{"formula": "Ba2PdAu", "sg": "P21/m", "xc": "DFT-r2SCAN", "convex hull distance ΔE_hull [meV atom⁻¹]": 0.0, "atomization energy per atom [eV atom⁻¹]": 3.59, "electronic density of states at the Fermi level N(E_F) [per eV per atom]": 0.61, "bare Sommerfeld coefficient [mJ/(mol K²)]": 5.76, "volumetric mass density [g cm⁻³]": 7.43, "heat of formation with spin-orbit effects included [eV atom⁻¹]": -0.687}
{"formula": "tetragonal Si₂GeSn", "sg": "P-4m2", "xc": "DFT-PBEsol", "entropy at 298.15 K [J/(mol K)]": 115.12}
{"formula": "trigonal Ti₂ScN₃", "sg": "P-3m1", "xc": "r2SCAN, quasi-harmonic to first order, at constant pressure, with the electrons' part, if any", "constant-pressure heat capacity C_p at 300 K computed with the r2SCAN functional [J/(mol K)]": 112.8}
{"formula": "cubic PdNi₂S₄", "sg": "Fd-3m", "xc": "DFT-r2SCAN", "convex hull distance ΔE_hull [meV atom⁻¹]": 49, "atomization energy per atom [eV atom⁻¹]": 4.02, "electronic density of states at the Fermi level N(E_F) [per eV per atom]": 0.45, "bare Sommerfeld coefficient [mJ/(mol K²)]": 7.42, "volumetric mass density [g cm⁻³]": 5.23}
{"formula": "monoclinic GdNa₃Br₆", "sg": "P2₁/c", "xc": "r2SCAN+rVV10", "C_V at 50 K [J/(mol K)]": 133, "C_V at 100 K [J/(mol K)]": 203, "C_V at 200 K [J/(mol K)]": 236, "C_V at 298 K [J/(mol K)]": 243, "C_V at 600 K [J/(mol K)]": 248, "C_V at 1000 K [J/(mol K)]": 249}
{"formula": "GdNi3Al9", "sg": "R32", "xc": "r2SCAN, harmonic, at constant volume", "isochoric heat capacity at 298 K from r2SCAN harmonic lattice dynamics [J/(mol K)]": 285}
{"formula": "non-crystalline Fe-B-Si (25 at.% B and 10 at.% Si, balance Fe)", "xc": "DFT-r2SCAN", "remark": "a learned potential made the glass", "phonon contribution to the entropy at 300 K [k_B per atom]": 2.78, "phonon zero-point energy [meV atom⁻¹]": 54.3}
{"formula": "infinite-layer NiNdO₂", "xc": "r2SCAN+U", "convex hull distance ΔE_hull [meV atom⁻¹]": 254, "electronic density of states at the Fermi level N(E_F) [per eV per atom]": 0.13, "bare Sommerfeld coefficient [mJ/(mol K²)]": 1.24, "volumetric mass density [g cm⁻³]": 7.70, "net moment of the non-4f electrons [μB per formula unit]": 0.00}
{"formula": "G-phase Co₁₆Zr₆Ge₇", "xc": "DFT-r2SCAN", "C_V at 50 K [J/(mol K)]": 119, "C_V at 100 K [J/(mol K)]": 386, "C_V at 200 K [J/(mol K)]": 603, "C_V at 298 K [J/(mol K)]": 664, "C_V at 600 K [J/(mol K)]": 708, "C_V at 1000 K [J/(mol K)]": 719}
{"formula": "tetragonal Zr₃Ge", "sg": "I-4", "xc": "DFT-r2SCAN", "convex hull distance ΔE_hull [meV atom⁻¹]": 25, "atomization energy per atom [eV atom⁻¹]": 5.82, "electronic density of states at the Fermi level N(E_F) [per eV per atom]": 1.07, "bare Sommerfeld coefficient [mJ/(mol K²)]": 10.12, "volumetric mass density [g cm⁻³]": 6.79}
{"formula": "tetragonal PdNiLaGe₂", "sg": "P4/nmm", "xc": "DFT-r2SCAN", "convex hull distance ΔE_hull [meV atom⁻¹]": 0.0, "atomization energy per atom [eV atom⁻¹]": 4.90, "electronic density of states at the Fermi level N(E_F) [per eV per atom]": 0.56, "bare Sommerfeld coefficient [mJ/(mol K²)]": 6.65, "volumetric mass density [g cm⁻³]": 8.25}
{"formula": "orthorhombic AgLaAs₂", "sg": "Pbcm", "xc": "DFT-r2SCAN", "convex hull distance ΔE_hull [meV atom⁻¹]": 0.0, "atomization energy per atom [eV atom⁻¹]": 4.09, "electronic density of states at the Fermi level N(E_F) [per eV per atom]": 0.09, "bare Sommerfeld coefficient [mJ/(mol K²)]": 0.88, "volumetric mass density [g cm⁻³]": 7.15, "experiment": "Sommerfeld coefficient = 1.2 mJ/(mol K²) (from 2 to about 6 K, from the heat capacity, on a single crystal)"}